crystal; space group; system; method; remark; result; lab value
Y2Pd3PtGa4; P-4m2; -; r2SCAN; -; "average Bader charge of Y 1.81 e; average Bader charge of Pd -1.07 e; average Bader charge of Pt -1.14 e; average Bader charge of Ga 0.19 e"; -
Gd2W2O9; P21/c; -; r2SCAN; -; "shear elastic modulus 59 GPa; E-modulus 153 GPa"; -
Mg2CdZnTe3Se; Pmm2; -; r2SCAN; -; effective mass of electrons 0.17 m_0; -
ZrAg2Zn; P4mm; -; r2SCAN; -; "Ag–Zn nearest-neighbor distance 2.70 Å; dNN(Ag–Ag) 2.86 Å; Zr–Zn nearest-neighbor distance 2.87 Å"; -
AlSb2Se2Cl4; P-1; -; r2SCAN; -; non-SOC r2SCAN band gap 1.32 eV; -
Ni3Cr2O8; C2221; -; r2SCAN+U; -; "F_vib(50 K) 71 meV/atom; F_vib(100 K) 70 meV/atom; F_vib(200 K) 63 meV/atom; F_vib(298 K) 49 meV/atom; F_vib(600 K) -31 meV/atom; F_vib(1000 K) -190 meV/atom"; -
Sr2Ca(AsO4)2; R-3m; -; r2SCAN; -; "E above hull 18 meV/atom; energy of cohesion 5.12 eV/atom; mass density 4.65 g/cc"; -
(N2H6)(HPO3F)2; C2/c; -; r2SCAN+rVV10; -; splitting of the top two valence bands 0.00 eV; -
Ta2MoPd; P4/mmm; -; r2SCAN; -; calculated band gap including spin-orbit coupling 0.00 eV; -
BiSc3Te2; Immm; -; r2SCAN; -; "shear elastic modulus 35 GPa; E-modulus 89 GPa"; -
CdTe2; P-421m; temperature: 300; Boltzmann equation in PET-MAD, on a structure that the potential relaxed and DFT didn't; -; "Tr(κL)/3 at 300 K (BTE, ML interatomic potential) 1.00 W m⁻¹ K⁻¹; κL along the highest-κL direction (BTE, MLIP, 300 K) 1.22 W m⁻¹ K⁻¹; phonon thermal conductivity κph in the direction where it is lowest, from the Boltzmann equation with an ML potential at 300 K 0.56 W m⁻¹ K⁻¹; κL anisotropy (max/min) at 300 K from the phonon BTE with an ML potential 2.16; direction-averaged LTC in the isotopically pure limit at 300 K (MLP-based phonon BTE) 1.01 W m⁻¹ K⁻¹; MLIP-predicted mean relative line width of the phonon modes at 300 K from the Peierls-Boltzmann equation 2.38 %"; -
triclinic double perovskite Sr2MgMoO6; -; -; HSE06; -; "calculated minimum direct band gap 3.613 eV; optical transition energy (median) 9.308 eV"; optical gap = 2.7 eV (at room temperature, from the onset of optical absorption)
bowieite (Rh2S3); -; p-type transport; HSE06 + spin-orbit coupling; -; "Seebeck coefficient (1e+18 cm⁻³ doping, 900 K) 592 uV/K; Seebeck coefficient (1e+19 cm⁻³ doping, 900 K) 445 uV/K; Seebeck coefficient (1e+20 cm⁻³ doping, 900 K) 264 uV/K; Seebeck coefficient (1e+21 cm⁻³ doping, 900 K) 142 uV/K"; -
MnAg2AuS4; I-42m; +0.5% (001) biaxial strain; LDA; -; "density of states within about 0.2 eV of the Fermi energy 0.463 states/eV per atom; spin polarization around the Fermi energy 63.23 %; maximum spin magnetic moment on a single atom 2.246 μ_B"; -
In2RuO5; C2/m; -; r2SCAN; -; "max. atomic moment 0.55 μ_B; magnetization 0.00 T; magnetic energy difference ΔE = E_other − EFM (lowest-energy other order) -4 meV per magnetic atom"; -
C10H8O8Zn; C2/c; -; r2SCAN+rVV10; -; bulk modulus B 23 GPa; -
Sr2NH; P-3m1; -; RPA@r2SCAN; -; formation energy -0.7 eV/atom; -
quartz (SiO2); P3221; N(O)-S(O) pair; HSE06; -; "association energy (N(O)[0] + S(O)[+1] -> (N(O)-S(O))[+1], > 0 is attractive) 1.80 eV; association energy (N(O)[0] + S(O)[0] -> (N(O)-S(O))[0], > 0 is attractive) 0.20 eV; association energy (N(O)[−1] + S(O)[0] -> (N(O)-S(O))[−1], > 0 is attractive) 0.22 eV"; -
Sc3Mg3PdGe2; P-62m; -; r2SCAN; -; "Ge 4p orbital occupancy per atom 3.8; occupied Ge 4p band center relative to the Fermi level -2.53 eV"; -
Y3BiS6; R-3; -; r2SCAN shifted to the HSE06 gap + spin-orbit coupling; -; "refractive index in the long-wavelength limit 2.60; electronic dielectric constant 6.74; n at 589 nm 2.89; birefringence in the long-wavelength limit 0.045; birefringence at a wavelength of 589 nm 0.080; direct absorption edge (α = 1 μm⁻¹) 2.45 eV"; -
MgBe4SSe4; R3m; -; GW (G₀W₀@r2SCAN); -; calculated minimum direct band gap 4.407 eV; -
Na2UO2Cl4; C2/m; -; r2SCAN+rVV10; -; "principal component of the electric field gradient at the sodium site -0.159 ×10²¹ V/m²; (Vxx − Vyy)/Vzz at the Na site 0.85; size of the Na NMR quadrupolar coupling CQ 0.400 MHz; max. NQR freq. (Na) 0.223 MHz; principal component of the electric field gradient at the uranium site 71.7 ×10²¹ V/m²; (Vxx − Vyy)/Vzz at the U site 0.22"; -
MgLu2GeO6; R3; +2.4% biaxial strain in the (0001) plane, other dimensions held; PBEsol; -; "lowest optical phonon frequency at Γ (imaginary shown as negative) 116.9 1/cm; ε∞ (isotropic average) 4.231; n∞ (orientational average) 2.057; linear birefringence (e-ray index minus o-ray index) -0.054"; -
NbRh; P4/mmm; -; r2SCAN; -; "shear elastic modulus 80.7 GPa; E-modulus 217 GPa; Poisson ratio (ν) 0.35; mass density 10.4 g/cc; bulk modulus −V(∂P/∂V) 237 GPa; elastic anisotropy index Aᵁ 1.8"; -
ReWCr10; P-1; -; r2SCAN; -; "speed of sound (shear waves, polycrystal) 3.731 km s⁻¹; θD from elastic constants 540.0 K"; -
MgPd4Ag; Cmmm; -; r2SCAN; -; "average Bader charge of Mg 1.61 e; average Bader charge of Pd -0.34 e; average Bader charge of Ag -0.25 e"; -
Pt2MnIn; Pmmn; -; r2SCAN; -; calculated band gap including spin-orbit coupling 0.00 eV; -
ZnGa2S4; P-42m; F(S) defect; r2SCAN with HSE06 band edges; further charges may be stable; "zero-phonon transition energy for hole capture by the q = -1 defect 2.20 eV; Franck–Condon shift for hole capture at charge -1 1.35 eV; average phonon energy ⟨ħω⟩ for hole trapping at a defect of charge -1 19 meV; lower bound to the Huang-Rhys S factor for hole capture at a centre in charge state -1 70.3; classical barrier for nonradiative hole capture in charge state -1 0.13 eV; emission peak energy for radiative hole capture in charge state -1 0.85 eV"; -
Mn2Zn6Ge; C2/m; -; r2SCAN; metallic, and in good metals electrons carry most of the heat; "bulk modulus divided by modulus of rigidity 1.85; longitudinal speed of sound 4.49 km s⁻¹; shear wave velocity 2.52 km s⁻¹; average sound velocity 2.80 km s⁻¹; TD 344 K; minimum lattice contribution to the thermal conductivity 0.90 W m⁻¹ K⁻¹"; -
monoclinic HfO2; -; Sc(Hf)-H(i) pair; HSE06; the host may rearrange around Sc_Hf(+1); association energy (Fermi level at the host's own trapped hole's level, > 0 is attractive) 0.11 eV; -
Ba2Y2O5; C2/m; K on Ba's site; r2SCAN with HSE06 band edges; -; "number of unpaired electrons in the +1 charge state 0.00; number of unpaired electrons in the 0 charge state 1; number of unpaired electrons in the -1 charge state 0.00"; -
HgAlBr4; P-1; -; r2SCAN+rVV10 shifted to the HSE06 gap; -; "refractive index in the long-wavelength limit 2.00; electronic dielectric constant 3.99; n at 589 nm 2.09; birefringence in the long-wavelength limit 0.244; birefringence at a wavelength of 589 nm 0.330; Abbe coefficient 14"; -